Computed values

Formula & Symmetry & System & lab value & Theory & Atomic volume [Å³/atom] \\
\hline
LiAg & P4/mmm, #123 & (1,1) superlattice & LiAg (Pm-3m): volume = 15.90 Å³/atom (diffraction) & DFT (PBE) & 16 \\